Computed values

- VPt2 intermetallic, film, in (001) orientation,, thickness ≈ 13 Å, Ni substituted for the outermost Pt: vdW-DF E_vac − EF 4.45 eV
- YNi [Pm-3m], (211) surface, no spin: DFT (PBE) E_vac − EF 3.05 eV
- Zr2Hf2Se4Te3S, freestanding sheet: DFT (PBEsol) (remark: doubtful) E_vac − EF 5.02 eV
- ScMgTl intermetallic [P63/mmc], (21-30) slab: r2SCAN meta-GGA E_vac − EF 4.01 eV
- Th2Cu intermetallic, film, in (101) orientation,, thickness ≈ 9 Å, Zn substituted for the outermost Cu: r2SCAN meta-GGA E_vac − EF 3.29 eV
- lanthanum nickel zinc silicide LaNiZnSi [Cmmm], (100) slab, thickness t = 8.3 Å: DFT (PBE) E_vac − EF 3.64 eV
- Th3Sn2 [P4/mbm], (201) surface: DFT (PBE) E_vac − EF 3.58 eV
- TiGeAs [P4/nmm], (111) slab: r2SCAN meta-GGA E_vac − EF 4.61 eV
- LaZrTa5W3 intermetallic [P4/nmm], (001) slab: r2SCAN meta-GGA E_vac − EF 2.93 eV
- niobium rhodium antimonide NbRhSb [Pnma], (101) slab: r2SCAN+rVV10 E_vac − EF 4.23 eV
- hafnium zirconium nitride HfZr2N3 [Immm], (001) slab, thickness t = 4.8 Å: DFT (PBE) E_vac − EF 3.08 eV
- Ti2CN [R-3m], (10-10) surface, 3.5 Å film: DFT (PBE) E_vac − EF 3.19 eV
- fluorite-type platinum dialuminide [Fm-3m], (110) slab: r2SCAN meta-GGA E_vac − EF 4.58 eV
- zirconium trialuminide, film, in (100) orientation,, thickness ≈ 8 Å, Ag substituted for the outermost Al: DFT (PBE) E_vac − EF 3.96 eV
- barium thorium copper germanide BaTh3Cu2Ge4 [R-3m], (0001) slab: r2SCAN meta-GGA E_vac − EF 1.50 eV
- lanthanum titanium germanide LaTiGe2 [Cmcm], (001) slab, thickness t = 8.3 Å: r2SCAN meta-GGA E_vac − EF 3.39 eV
- ReSSe, freestanding sheet: revPBE (remark: doubtful) E_vac − EF 4.05 eV
- AlCu intermetallic [C2/m], (100) slab, thickness t = 7.6 Å: r2SCAN meta-GGA E_vac − EF 4.60 eV
- lanthanum platinum silicide LaPt2Si2 [P4/nmm], (110) slab, thickness t = 4.3 Å: r2SCAN meta-GGA E_vac − EF 3.89 eV
- Mo3Ag2 intermetallic [C2/m], (100) slab, thickness t = 6.8 Å: rev-vdW-DF2 E_vac − EF 4.70 eV
- BaAg2Sn2 intermetallic [I4/mmm], (101) slab: DFT (PBE) E_vac − EF 2.81 eV
- anti-CdCl2-type diyttrium carbide, (11-20) slab, thickness t = 7.1 Å: r2SCAN+rVV10 E_vac − EF 2.92 eV; vs lab value: Y2C (R-3m): work function = 2.9 eV (polycrystal, photoelectron spectroscopy)
- titanium iridium germanide TiIrGe [Pnma], (112) slab: r2SCAN meta-GGA E_vac − EF 4.65 eV
- MnFeCo intermetallic [I4mm], (100) slab, thickness t = 5.6 Å: r2SCAN meta-GGA E_vac − EF 3.88 eV